Calculations on Sr4PtTi3O12 in P4/m, no. 83 with r²SCAN+SOC (remark: The undoped crystal's own electrons and holes change the coefficient by 10 μV/K or more up to 10¹⁸ per cm³ at 900 K, and the second set's often at heavier doping and lower temperature too. Those values hang on the gap, and on giving electrons and holes the same relaxation time. r2SCAN usually makes a gap too narrow. HSE06 gives these bands a gap of 2.66 eV) yield a Seebeck coefficient Sa of the undoped material at 900 K of -702 μV/K and a Sc (undoped, 900 K) of -581 μV/K.
With r²SCAN+rVV10, we obtain for ScPTe in Pmm2, no. 25 a wavelength of the reflectance dip of 420 nm and a dip reflectivity R_dip of 39 %.
Calculations on hexagonal BN(0001) deposited on cubic CoSi2(111) with r²SCAN+rVV10 (remark: this method missed its lab check) yield a bulk static εr of the film material along the surface normal of 3.34 and a bulk high-frequency dielectric constant of the film material along the film normal of 2.77.
Calculations on Sm2O2S in P-3m1 with DFT-r2SCAN yield a specific isochoric heat capacity cv at T = 298 K of 0.292 J g⁻¹ K⁻¹.
Calculations on AgAlGeSe4 in I-4, no. 82 with r²SCAN+rVV10 yield an electron effective mass m* of 0.77 m₀.
With r²SCAN+rVV10, we obtain for SbSeI in P21/m a ΔEf of -0.33 eV atom⁻¹. When SbSeI (Pnma) is measured, the formation enthalpy is -77.31 kJ/mol (powder, 298 K, electromotive force).
Calculations on the β-Ga2O3(100)–Pt7Cu interface with DFT-r2SCAN yield an interface energy per unit area of 2.02 J m⁻².
Calculations on AsF3 in Pna21 with r²SCAN+rVV10 yield an electron effective mass m* of 1.70 m₀.
With DFT-r2SCAN, we obtain for Sr3Pt2Au2Ge4 in Immm a N(EF) including spin-orbit coupling of 0.46 per eV per atom.
With DFT-HSE06, we obtain for NbMnFeSn in F-43m, no. 216 a volume per atom of 14.0 Å³ per atom.
With DFT (LDA), we obtain for CsCl-type PdIn a mean formation energy of a set of vacancies of 0.34 eV.
With DFT-r2SCAN, we obtain for Ti2MnGa in P4/mmm a net spin moment of 0.00 Bohr magnetons per atom.